compound, space group, case, measured, functional, remark, result
ZnGa2SiO6, P-6m2, -, -, r²SCAN+D3(BJ), -, D_calc 5.287 g/cm3; average nearest-neighbor distance ⟨dNN⟩ 1.811 Å; lattice parameter a 3.125 Å; lattice parameter c 12.21 Å; average of the 5 shortest interatomic distances from the Si site 1.751 Å
Pd2PtSn, P4/mmm, -, -, rVV10, -, lowest optical phonon frequency at Γ (imaginary shown as negative) 91.66 1/cm
Pd2AsSe, P21/c, -, -, r2SCAN meta-GGA, -, Pd 4d electron count per atom (filled states) 9.1; mean energy of the filled palladium 4d states measured from the Fermi level -3.44 eV; As 4s electron count per atom (filled states) 1.7; mean energy of the filled arsenic 4s states measured from the Fermi level -11.49 eV; As 4p electron count per atom (filled states) 3.3; mean energy of the filled arsenic 4p states measured from the Fermi level -4.29 eV
CsHgPo, Immm, -, -, r²SCAN+rVV10, -, average atomic basin volume of cesium from Bader analysis 39.1 Å³; average atomic basin volume of mercury from Bader analysis 34.0 Å³; average atomic basin volume of polonium from Bader analysis 52.6 Å³
MoZn3, Pm-3m, -, -, r2SCAN meta-GGA, -, D_calc 8.66 g/cm3; energy relative to the most stable decomposition products -42 meV per atom; cohesive energy 2.59 eV per atom; N(EF) 0.21 per eV per atom
LiC2O2, C2/m, "F atom occupying an O lattice site, crystallographic site 4i, (x, y, z) = (0.19, 0, 0.13)", -, r²SCAN with HSE06 band edges, -, trap level Et − Ev (+/0) 1.95 eV; donor ionization energy (+/0) 1.75 eV; acceptor ionization energy (0/−) 2.32 eV; trap depth Ec − Et (0/−) 1.38 eV
KNbO3, Pm-3m, -, "KNbO3 (orthorhombic perovskite, Amm2): formation enthalpy = -1336 kJ/mol, or -2.769 eV/atom (powder, 298 K, oxide melt solution calorimetry with thermochemical cycle)", r²SCAN+D4, -, formation energy from the elements -2.8 eV per atom
amorphous Ta0.7Zr0.3O2.35, -, -, -, r²SCAN+rVV10, a learned potential made the glass, "vibrational specific heat (harmonic, T = 500 K) 0.385 J/(g K); vibrational specific heat (harmonic, T = 600 K) 0.399 J/(g K)"
BaIrGa2, Cmcm, -, -, r2SCAN meta-GGA, -, total DOS at the Fermi energy calculated with SOC 0.48 per eV per atom
Ni2CuAl3, P-3m1, -, -, mBEEF, -, N(E) within ~0.2 eV of EF 0.246 states/eV per atom
YMgRhSi2, C2/m, -, -, r2SCAN meta-GGA, -, ħω_p 3.00 eV; rms band velocity at the Fermi level 3.83 ×10⁵ m/s; ρ0 × λ 24.6 ×10⁻¹⁶ Ω m²; lowest free-carrier plasma energy 1.83 eV; maximum plasma frequency 3.47 eV; electrical resistivity times electron mean free path (ρ·λ) for transport along the best axis 17.7 ×10⁻¹⁶ Ω m²
CrSnIrO6, P42nm, T/K = 600, -, r²SCAN+U, -, κL along a 13 W/m·K; lattice thermal conductivity along the b axis 13 W/m·K; κL along c 16 W/m·K
Zr2V4Zn3N3, C2/c, -, -, r2SCAN meta-GGA, -, elastic constant C44 118 GPa; elastic constant C55 118 GPa; elastic constant C66 128 GPa; elastic constant C15 -3.9 GPa; elastic constant C25 -1.7 GPa; elastic constant C35 0.4 GPa
CuInHfS4, Imma, Mg on In's site, -, HSE06 hybrid DFT, -, acceptor ionization energy (0/−) 0.02 eV; trap depth Ec − Et (0/−) 1.28 eV
CaScPt2, P4/mmm, -, -, r2SCAN meta-GGA, -, average Bader charge of Ca 1.36 e; average Bader charge of Sc 1.68 e; average Bader charge of Pt -1.52 e
carlinite (dithallium sulfide), -, -, volume = 28.71 Å³/atom (diffraction), SCAN, -, volume per atom 30 Å³ per atom
HfZrO4, Pc, "F on O's site next to Sr on Hf's site, an ordered alloy", -, r2SCAN meta-GGA, the host may rearrange around F_O–Sr_Hf(+1), trap level Et − Ev (+/−) 0.22 eV
Cu2RhGa, P4/mmm, -, -, r2SCAN meta-GGA, -, elastic constant C11 252 GPa; elastic constant C12 177 GPa; elastic constant C13 134 GPa; elastic constant C33 254 GPa; elastic constant C44 96.0 GPa; elastic constant C66 119 GPa
WCrB, Pnma, -, -, r2SCAN meta-GGA, -, W-site Vzz 5.45 ×10²¹ V/m²; W-site field-gradient asymmetry parameter 0.40; Cr-site Vzz 2.14 ×10²¹ V/m²; Cr-site field-gradient asymmetry parameter 0.17; Cr NQCC (absolute value) 7.77 MHz; highest Cr NQR frequency 3.90 MHz
CaMn2(P2O7)2, P1, -, -, r²SCAN+U, -, elastic constant C44 30.5 GPa; elastic constant C55 28.0 GPa; elastic constant C66 39.8 GPa; elastic constant C14 -7.4 GPa; elastic constant C15 -1.9 GPa; elastic constant C16 16.5 GPa
NiAs-type beryllium telluride, -, -, -, r2SCAN meta-GGA, has imaginary modes, lowest phonon frequency ω_min (imaginary shown as negative) -224 1/cm; upper limit of the phonon spectrum 389 1/cm
YAgSe2, R-3m, -, -, HSE06 hybrid DFT, -, theoretical electronic band gap 2.5 eV
La3Bi2S (11-20), P-3m1, 6.7 Å slab, -, r2SCAN meta-GGA, -, work function Φ 3.3 eV
YFe6Sn6, Immm, -, -, r2SCAN meta-GGA, -, elastic constant C44 51.9 GPa; elastic constant C55 66.6 GPa; elastic constant C66 51.4 GPa
iridium(IV) oxide (IrO2), P42/mnm, +1% strain applied along the [110] axis, unstrained IrO2 (P42/mnm): volume = 10.68 Å³/atom (diffraction), DFT (PBEsol), -, volume per atom 11 Å³ per atom
I4/mmm Ba2ZrO4(001) on F-43m GaAs(110), -, -, -, r²SCAN+rVV10, -, separation work 0.56 J/m²; shortest distance across the interface 1.85 Å; interface dipole Δ -2.51 eV
TlMgCrF6, Ima2, -, -, r²SCAN+U, -, E_above_hull 0.0 meV per atom; D_calc 4.86 g/cm3; formation energy with SOC -3.080 eV per atom
"P42/mnm MoO2(001) on P4/nmm CaHBr(001), fit 2", -, -, -, r²SCAN+rVV10 with HSE06 band edges, this method failed a lab check: a barrier's change between two metals on one substrate, Schottky barrier Φn 1.57 eV; Schottky barrier Φp 3.58 eV
Ba5Al5Sn, P-6m2, -, -, PBEsol + spin-orbit coupling, -, "ħω_p,a 2.3 eV; plasma frequency ωp along c 2.3 eV"
V5Mn4C3, I4/mmm, -, -, r2SCAN meta-GGA, -, volume per atom 11 Å³ per atom
Os (0001) on Al2O3 (100) (β-gallia type), -, -, -, r²SCAN+rVV10, this method failed a lab check: a work of adhesion's change between two substrates, ideal work of separation (W_sep) 0.760 J/m²; work of adhesion (capped at twice the metal surface energy) 0.756 J/m²; wetting angle θ 142 degrees
PbZrO3, Cm, -, -, r²SCAN shifted to the HSE06 gap, -, photon energy hν at the 1 per micron onset of direct absorption 3.86 eV; theoretical absorption edge offset above Eg 0.20 eV; photon energy hν at the 10 per micron onset of direct absorption 4.68 eV; α_direct at λ = 589 nm 0.00 per μm; ideal solar conversion efficiency of a 0.5 micron thick PV cell without phonon-assisted absorption 0.2 %